At the PBEsol level, rhombohedral perovskite LAO shows a lowest zone-centre optic mode frequency (negative when imaginary) of 25.85 cm-1, a lattice thermal conductivity (κ_xx + κ_yy + κ_zz)/3 at room temperature of 7.831 W/(m K), a 300 K lattice thermal conductivity (LTC) transverse to the c axis of 7.143 W/(m K), a c-axis lattice thermal conductivity at room temperature of 9.208 W/(m K) and an average lattice thermal conductivity of the isotopically pure crystal at room temperature of 7.838 W/(m K). Experiment gives it a thermal conductivity of 0.32 W/(cm K) (single crystal, substrate at superconducting YBCO bolometer operating temperature) and a thermal conductivity of 11.5 W/(m K) (295 K, dc heated bar). At the PBEsol level, ScCuSiH in P-6m2 shows a magnetic moment per atom of 0.00 μB/atom.